First-principles data

AuCu3-type YIn3 (-3% biaxial strain in the (001) plane) was studied in PBEsol, where its volume equals 22.9 Å³ per atom. When unstrained YIn3 (Pm-3m) is measured, the volume is 24.33 Å³/atom (diffraction).